DFT results

We ran LDA on WP in P-6m2 and found that its density of states within about 0.2 eV of the Fermi level is 0.369 states/eV per atom and its mean Fermi velocity is 6.996 10⁵ m/s.

When TiWGe in R3m is calculated with r2SCAN+rVV10, the energy of formation is 0.18 eV/atom.

When CsKMg₂F₆ in Fm3̄m is calculated with a learned potential, Reuss's bound at 300 K, on a structure that the potential relaxed and DFT didn't, the Reuss bulk modulus at 300 K by a learned potential is 71.2 GPa.

We ran SCAN on 3C-silicon carbide (+1% (110) biaxial strain) and found that its volume is 10.5 Å³/atom. In the lab, unstrained SiC (F-43m) shows a volume of 10.35 Å³/atom (diffraction).